Calculated properties

Formula & Space group & System & Method & Bulk modulus B0 [GPa] & measured \\
\hline
CaRh₂GaSi & I4mm, no. 107 & - & r2SCAN meta-GGA & 113 & - \\
CaCu₂V₂O₈ & P2₁/c, no. 14 & - & r2SCAN+U & 76 & - \\
LaSmZr₂O₇ & Imma, no. 74 & - & r2SCAN meta-GGA & 174 & - \\
BaRu₂Sb₂ & I4/mmm, no. 139 & - & r2SCAN+rVV10 & 67 & - \\
LuTa3Re3Os & R-3m & - & r2SCAN meta-GGA & 260 & - \\
Ca₃SiO₄Br₂ & P-1, no. 2 & - & r2SCAN meta-GGA & 54 & - \\
Ti₄WC₄N & C2/m, no. 12 & - & r2SCAN meta-GGA & 296 & - \\
CaAu₄ZnGa₂ & R-3m, no. 166 & - & r2SCAN meta-GGA & 78 & - \\
Zr6CI12 & R-3 & - & r2SCAN+rVV10 & 21 & - \\
Au₂Ag₅ & C2/m, no. 12 & - & PET-OMat-S (machine-learned potential) & 100 & - \\
MgMn₆O₁₂ & Cc, no. 9 & - & r2SCAN+U & 127 & - \\
Zr₂NiGeSi & C2/m, no. 12 & - & r2SCAN meta-GGA & 157 & - \\
ZnO & - & - & optB86b-vdW & 139 & bulk modulus = 142.6 GPa (wurtzite) \\
Ga₃AlAs₃Sb & Amm2, no. 38 & - & MACE-MPA-0 (machine-learned potential) & 58 & - \\
LaAg₄In & Cmmm, no. 65 & - & PET-OMAD-S (machine-learned potential) & 80 & - \\
beta-brass (CuZn) & - & - & vdW-DF3-opt2 & 124 & bulk modulus = 116.2 GPa (from measured elastic constants) \\
SrPdSn₃ & I4mm, no. 107 & - & DFT (PBEsol) & 66 & - \\
huntite-type YGa3(BO3)4 & R32 & - & r2SCAN meta-GGA & 196 & - \\
PtIn₄ & Im-3m, no. 229 & - & HSEsol & 75 & - \\
BaYPt₂P₂ & P-3m1, no. 164 & - & r2SCAN meta-GGA & 106 & - \\
AlGeTe & R-3m, no. 166 & - & rev-vdW-DF2 & 30 & - \\
La₆Ge₂Te₃Se & C2/m, no. 12 & - & r2SCAN+rVV10 & 62 & - \\
NaBH4 & P42/nmc & - & r2SCAN meta-GGA & 22 & bulk modulus = 22.2 GPa (tetragonal) \\
Pd₂AlGa & P4/mmm, no. 123 & 3 + 3 superlattice & PET-OMat-S (machine-learned potential) & 136 & - \\
Cu₃Ag₂Zn₄ & C2/m, no. 12 & - & r2SCAN meta-GGA & 122 & - \\
zuktamrurite (FeP₂) & - & - & r2SCAN meta-GGA & 188 & - \\
Ca₂CuO₃ & Immm, no. 71 & - & r2SCAN+rVV10 & 129 & - \\
BaNb₂O₄ & Cmm2, no. 35 & - & r2SCAN meta-GGA & 154 & - \\
CaMnIrO₆ & P-31c, no. 163 & - & r2SCAN meta-GGA & 116 & - \\
CdAs₂ & P4₁2₁2, no. 92 & - & r2SCAN+rVV10 & 53 & - \\
TiVZn₄ & P4/mmm, no. 123 & - & DFT (PBEsol) & 127 & - \\
MnB₂O₄ & C2/c, no. 15 & - & r2SCAN+U & 155 & - \\